Within r2SCAN+rVV10 with HSE06 band edges, hydrogen in an interstitial position in Cs₂O₂ (Immm) (remark: further charges may be stable) is found to have a (-1/0) CTL above the VBM of 1.08 eV and a (-1/0) CTL below the CBM of 2.14 eV.
Within r2SCAN + spin-orbit coupling, Ge₆Se₈Sn (R3̄) is found to have a band gap Eg including spin-orbit coupling (r2SCAN) of 0.59 eV.
Within MACE-MPA-0 (machine-learned potential), Ga₃NiSc₂ (P3m1) is found to have a mean atomic volume of 17.1 Å³ per atom.
Within HSE06 + spin-orbit coupling, positive charge carriers (holes) in alpha-H₂O₄U is found to have a maximum power factor divided by relaxation time at 300 K with a Seebeck coefficient magnitude of at least 100 μV/K of 5.4 ×10¹⁰ W/(m K² s).
Within r²SCAN, AlMg₂NaS₄ (I4̄2m) is found to have a mean atomic volume of 22.7 Å³ per atom.
Within r2SCAN+rVV10, CsNaS₃Si (P1̄) is found to have a mean atomic volume of 27.3 Å³ per atom.
Holes in LiLa4CuO8 (Cmmm) was studied in r2SCAN + spin-orbit coupling (remark: The undoped crystal's own electrons and holes change the coefficient by 10 μV/K or more up to 10¹⁹ per cm³ at 900 K, and the second set's often at heavier doping and lower temperature too. Those values hang on the gap, and on giving electrons and holes the same relaxation time. r2SCAN usually makes a gap too narrow. HSE06 gives these bands a gap of 2.64 eV), where its thermopower at 300 K for a doping level of 1e+18 cm⁻³ equals 674 μV/K, its thermopower at 300 K for a doping level of 1e+19 cm⁻³ equals 476 μV/K, its thermopower at 300 K for a doping level of 1e+20 cm⁻³ equals 279 μV/K and its thermopower at 300 K for a doping level of 1e+21 cm⁻³ equals 95 μV/K.
Bi₂MoS (C2/m) was studied in r2SCAN+rVV10, where its unscreened free-electron (Drude) plasma energy equals 3.50 eV, its lowest bare plasma energy over all polarisations equals 0.91 eV, its energy of the lowest-lying plasmon equals 18.19 eV, its solar energy absorption of an opaque layer equals 45 %, its light transmittance τv of a 10 nm layer equals 19 % and its width of the photon-energy range with hyperbolic dispersion equals 0.19 eV.
Within HSE, interstitial C in amorphous Hf2Si2O5N2 (remark: this method missed its lab check in oxides; a learned potential made the glass) is found to have a σ of the vertical level E − EV over sites, q = +3 → +2 of 0.56 eV, a σ of the vertical level E − EV over sites, q = +2 → +1 of 0.35 eV, a σ of the vertical level E − EV over sites, q = +1 → +2 of 0.77 eV, a σ of the vertical level E − EV over sites, q = +1 → 0 of 0.45 eV, a σ of the vertical level E − EV over sites, q = 0 → +1 of 0.70 eV and a σ of the vertical level E − EV over sites, q = -1 → 0 of 0.54 eV.
A zirconium-for-tungsten substitution (11-fold site) in Al₄W (Cm) (1 in every 9 substituted) was studied in HSE, where its D(E) averaged from about 0.4 eV below to about 0.4 eV above EF equals 0.204 states/eV per atom.
Al₃Mo (C2/m) was studied in r²SCAN (remark: may be too low, without LO-TO splitting), where its largest phonon frequency in the Brillouin zone equals 427 cm⁻¹.
Se₆SnTe₂ (C2/m) was studied in r2SCAN+rVV10, where its calculated minimum vertical gap between the valence and conduction bands equals 0.77 eV and its calculated band gap with SOC equals 0.34 eV.
Within N12, InTe (Fm-3m) (-3% uniaxial strain along [111]) is found to have a mean atomic volume of 29.4 Å³ per atom. In experiments on unstrained InTe (Fm-3m), the volume is 29.22 Å³/atom (diffraction).
Within r²SCAN, NiPW (P6̄2m) is found to have an E_f of -0.35 eV atom⁻¹.
BaLa2Cu2O6 (I4/mmm) was studied in r2SCAN+U, where its E_f equals -2.55 eV atom⁻¹.
Within r²SCAN, FeInLa₄ (Immm) is found to have a nearest-neighbour spacing d(Fe–Fe) of 2.34 Å, a shortest La–Fe bond length of 2.82 Å, a nearest-neighbour spacing d(La–La) of 3.24 Å and a shortest La–In bond length of 3.52 Å.
Cu₅Pd₅Pt₂ (C2/m) was studied in r²SCAN, where its Pd 4d partial density of states at the Fermi level per eV per Pd atom equals 0.75, its Pt 5d partial density of states at the Fermi level per eV per Pt atom equals 1.29 and its Cu 3d partial density of states at the Fermi level per eV per Cu atom equals 0.27.
Within r2SCAN+rVV10 shifted to the HSE06 gap, C9H12INO3 (P21) is found to have an E_onset (direct absorption, α = 1/μm) of 4.74 eV, a calculated excess of the optical onset over the energy gap of 0.02 eV, an E_onset (direct absorption, α = 10/μm) of 4.75 eV, a direct contribution to the absorption coefficient at 589 nm of 0.00 per μm and an ideal PCE at 0.5 μm absorber thickness (direct transitions only) of 0.0 %.
Within r2SCAN+rVV10, Ag₂AsBaTe₄ (I222) is found to have an EFG tensor eigenvalue Vzz for As of -2.14 ×10²¹ V/m², a ηQ(As) of 0.49, an As quadrupolar coupling constant CQ (absolute value) of 16.1 MHz, a highest pure quadrupole resonance frequency of arsenic of 8.34 MHz, an EFG tensor eigenvalue Vzz for Te of 49.6 ×10²¹ V/m² and a ηQ(Te) of 0.77.
Within r²SCAN, Ni₂RhSc₃ (P4/mmm) is found to have a mean atomic volume of 15.9 Å³ per atom.
hexagonal Co (101̄0) with a BaNbO₃ (100) overlayer was studied in r2SCAN+rVV10, where its work of separation equals 2.51 J/m2, its shortest interfacial contact distance equals 1.99 Å and its contact potential equals -2.41 eV.
PbSe2 (I4/mcm) (at 0.5 GPa) was studied in MACE-MPA-0 (machine-learned potential), where its minimum optical phonon frequency ω_min at the Γ point (imaginary modes negative) equals -33.94 cm⁻¹.
InSbSe (Pm) was studied in r2SCAN + spin-orbit coupling (remark: The undoped crystal's own electrons and holes change the coefficient by 10 μV/K or more up to 10¹⁸ per cm³ at 900 K, and the second set's often at heavier doping and lower temperature too. Those values hang on the gap, and on giving electrons and holes the same relaxation time. r2SCAN usually makes a gap too narrow. HSE06 gives these bands a gap of 1.30 eV), where its Seebeck coefficient S (undoped, DOS scattering, 600 K) equals -662 μV/K and its Seebeck coefficient S (undoped, DOS scattering, 900 K) equals -411 μV/K.
CoCuRuTi₃ (P4mm) was studied in HSE, where its mean atomic volume equals 13.8 Å³ per atom.
TiSi₂ on BAs (001) was studied in r2SCAN with HSE06 band edges (remark: this method failed a lab check: a barrier's change between two contacts on one III–V crystal; this method failed a lab check: a barrier's change between two nitrides or other such compounds on Si or Ge), where its Schottky barrier Φn equals 1.27 eV and its Schottky barrier Φp equals 0.489 eV.
GeH₂K₃NO₃ (P1̄) was studied in HSE, where its calculated minimum vertical gap between the valence and conduction bands equals 5.07 eV and its calculated band gap with SOC equals 5.00 eV.
BaLaNi2P2 (P-3m1) was studied in r²SCAN, where its mean Ba Bader volume equals 25.6 Å3, its mean La Bader volume equals 20.7 Å3, its mean Ni Bader volume equals 15.9 Å3 and its mean P Bader volume equals 22.7 Å3.
A hafnium-for-titanium substitution in NTiZr₃ (R3̄m) (1 in every 7 substituted) was studied in MACE-MPA-0 (machine-learned potential), where its substitutional energy equals -0.11 eV.
Bi₃MgO₆ (R3̄) was studied in r2SCAN+rVV10, where its calculated energy gap equals 0.00 eV.
CoO₂ (C2/m) (at 300 kelvin) was studied in r2SCAN+U+rVV10, where its median speed of the phonons responsible for heat conduction along the easiest heat-flow direction equals 4.8 km s⁻¹ and its median τ of heat-carrying phonons along the κ_max direction equals 17 ps.
Rb₂PtCl₆ (100) with an In (001) overlayer, fit 3 was studied in r2SCAN+rVV10, where its shortest interfacial contact distance equals 3.06 Å and its interface dipole (ID) equals -0.00834 eV.
Within MACE-MPA-0 (machine-learned potential), the (110) surface of TaPt (Cmcm) (5.4 Å film) is found to have a surface energy of 1.92 J/m2.